First-principles data

| crystal | space group | system | method | remark | result | measured |
|---|---|---|---|---|---|---|
| CaAs2 | P2_1/m, monoclinic | - | r2SCAN + SOC | The undoped crystal's own electrons and holes change the coefficient by 10 μV/K or more up to 10¹⁹ per cm³ at 300 K, up to 10¹⁹ at 600 K and up to 10²⁰ at 900 K, and the second set's often at heavier doping and lower temperature too. Those values, of which some even have their sign reversed, hang on the overlap, and on giving electrons and holes the same relaxation time. r2SCAN can close a real gap | undoped conductivity over relaxation time (third, 600 K) 2.3 ×10¹⁸ per Ω m s; undoped conductivity over relaxation time (third, 900 K) 4.3 ×10¹⁸ per Ω m s | - |
| akimotoite (MgSiO3) | R-3, rhombohedral | Si-on-Mg antisite defect | DD-RSH-CAM | - | transition level above valence band (+2/+1) 6.76 eV; transition level below conduction band (+2/+1) 3.45 eV; transition level above valence band (+1/0) 6.88 eV; transition level below conduction band (+1/0) 3.32 eV; transition level above valence band (0/-1) 8.46 eV; transition level below conduction band (0/-1) 1.75 eV | - |
| In3SbS3 | Cm, monoclinic | - | M06-SX | - | computed band gap 0.73 eV | - |
| BaCaAl4O8 | P-31m, trigonal | - | r2SCAN | - | field gradient Vzz (Ba) -0.102 ×10²¹ V/m²; field gradient's asymmetry (Ba) 0.00; quadrupole coupling size (Ba) 0.582 MHz; highest NQR line (Ba) 0.291 MHz; field gradient Vzz (Ca) -1.58 ×10²¹ V/m²; field gradient's asymmetry (Ca) 0.00 | - |
| 8H-ZnS | - | F dopant on a S site, 2b position, (x, y, z) = (1/3, 2/3, 0.84), growth chemical potentials giving the defect its lowest E_form | r2SCAN with HSE06 band edges | further charges may be stable | formation energy with Fermi level at valence band top (charge +1) -0.69 eV; formation energy with Fermi level at valence band top (charge -1) 4.40 eV | - |
| rhombohedral PtCoO2(01-12) on top of hexagonal MoP(10-11) | - | - | r2SCAN+rVV10 | - | work of separation 2.78 J/m²; shortest distance across 2.06 Å; contact potential 0.53 eV | - |
| Ge19S22 | Amm2, orthorhombic | - | r2SCAN+D4 | - | magnetic moment 0.00 μB per atom | - |
| Pd4MgAl3 | Im-3m, cubic | - | optB88-vdW | - | computed band gap 0.00 eV | - |
| CaP2 | P21/c | holes | HSE06 + SOC | - | highest power factor over relaxation time (300 K) 4.2 ×10¹⁰ W/(m K² s); highest power factor over relaxation time (600 K) 11 ×10¹⁰ W/(m K² s); highest power factor over relaxation time (900 K) 18 ×10¹⁰ W/(m K² s) | - |
| Fe4Pd4Pt | I4/mmm, tetragonal | - | r2SCAN | - | site moments (Fe) 3.30 μB; site moments (Pd) 0.37 μB; site moments (Pt) 0.42 μB | - |
| Ir3NiAu | P2/c, monoclinic | 2/2 superlattice | PET-OMat-S (machine-learned potential) | - | bulk modulus 245 GPa | - |
| KSbSe2 | P-1, triclinic | - | PBE | - | formation energy -0.71 eV per atom | - |
| Ti2Fe3Ga | P6_3/mmc, hexagonal | double counting: fixed, kelvin: 600 | PBEsol+DMFT at 600 K with a fixed double counting | - | magnetic ions' share of the states at the poorer edge of the gap by DMFT, taken as 0 if there is no gap or a wide band sets it 0.00 % | - |
| Nb2CoIrPb2 | P-4m2, tetragonal | - | r2SCAN | - | elastic Debye temperature 277.8 K | - |
| wurtzite ZnO | - | missing Zn atom neighboring a S dopant on an O site | HSE06 | S_O–v_Zn(+4) can rearrange into a lower defect; S_O–v_Zn(+4) may not be converged; S_O–v_Zn can rearrange into a lower defect; the host may rearrange around S_O(+2) | binding energy (positive if they attract) (S_O(+2) + v_Zn(+1) + h⁺ → S_O–v_Zn(+4)) 5.70 eV | - |
| amorphous Zr12Nb10.4Hf9.2O68.4 | - | - | r2SCAN+rVV10 | a learned potential made the glass; this method failed its lab check; its conductivities tend to be low | Allen-Feldman thermal conductivity at 300 K 0.886 W/(m K); thermal diffusivity at 300 K 0.364 mm²/s | - |
| C16H8Cl2N6NiO4 | P-1 | - | r2SCAN+rVV10 shifted to the HSE06 gap | - | computed onset above band gap 0.35 eV; onset of direct absorption at 10 per μm 3.58 eV; direct absorption at 589 nm 0.51 per μm; efficiency of an ideal solar cell 0.5 μm thick by direct absorption 11.3 % | - |
| BaSe3 | P2_12_12, orthorhombic | - | r2SCAN+rVV10 | - | mean Bader charge (Ba) 1.48 e; mean Bader charge (Se) -0.49 e | - |
| NaSr2NpTe4 | P2/m, monoclinic | - | r2SCAN+rVV10 shifted to the HSE06 gap | - | computed onset above band gap 0.31 eV; onset of direct absorption at 10 per μm 2.85 eV; direct absorption at 589 nm 2.9 per μm; efficiency of an ideal solar cell 0.5 μm thick by direct absorption 20.7 % | - |
| Rh2CuIn | P4/mmm, tetragonal | - | r2SCAN | - | states at the Fermi level per eV per atom of its element (Rh 4d) 1.16; states at the Fermi level per eV per atom of its element (Cu 3d) 0.58; states at the Fermi level per eV per atom of its element (In 5s) 0.017; states at the Fermi level per eV per atom of its element (In 5p) 0.15 | - |
| BaMnO3 | P6_3mc, hexagonal | - | r2SCAN | the highest of several in any direction; with HSE06's ε∞ | LO phonon at Γ 695 cm⁻¹ | - |
| Ag2NiSnF8 | P2/m | - | r2SCAN+U shifted to the HSE06 gap | - | onset of direct absorption at 1 per μm 3.80 eV; computed onset above band gap 0.64 eV; onset of direct absorption at 10 per μm 5.12 eV; direct absorption at 589 nm 0.00 per μm; efficiency of an ideal solar cell 0.5 μm thick by direct absorption 0.7 % | - |
| CuAuF4 | P-1, triclinic | (011) facet, a half layer of Cu termination above F | r2SCAN | - | filled surface states above valence top 0.52 eV; empty surface states below conduction bottom 0.12 eV; tensile surface stress averaged over directions 0.3 N/m | - |
| KMgP | P4/nmm | holes | HSE06 + SOC | - | highest power factor over relaxation time (300 K) 24 ×10¹⁰ W/(m K² s); highest power factor over relaxation time (600 K) 51 ×10¹⁰ W/(m K² s); highest power factor over relaxation time (900 K) 74 ×10¹⁰ W/(m K² s) | - |
| hexagonal InN(10-10) on top of cubic BAs(111)B | - | - | r2SCAN+rVV10 | - | work of separation 2.98 J/m²; shortest distance across 1.47 Å; interface dipole -0.69 eV | - |
| calcium ferrite-type MgAl2O4 | Pnma, orthorhombic | - | HSE06 | - | computed band gap 7.18 eV | - |
| Be2SnSiSbAs3 | P1, triclinic | - | HSE06 | - | hole mass (harmonic mean over directions) 0.185 m_e; energy of mixing from Be2SnSiAs4 and Be2SnSiSb4 in the I-4 structure 21.63 meV/atom | - |
| YHf3Pd12 | P4/mmm, tetragonal | - | r2SCAN | - | interband ε2 (0.5 eV) 6.2; interband ε2 (0.75 eV) 3.5; interband ε2 (1 eV) 5.1; interband ε2 (1.25 eV) 6.7; interband ε2 (1.5 eV) 11; interband ε2 (2 eV) 30 | - |
| MgGeN2 | P6_3/mmc, hexagonal | - | PBEsol | - | computed band gap 0.28 eV | MgGeN2 (Pna21): band gap = 4.28 eV (film, optical transmittance) |
| AgCrTeO6 | Cc, monoclinic | - | r2SCAN | - | electron effective mass 1.80 electron masses | - |
| L12 Ni3Si | - | +2% uniaxial deformation along [110], cell otherwise fixed | PBEsol | - | lowest optical phonon at the zone centre (negative if imaginary) 193.6 cm⁻¹ | - |
| Mg3CdO4 | P4/mmm, tetragonal | - | DD-RSH-CAM | - | computed smallest direct gap 5.633 eV | - |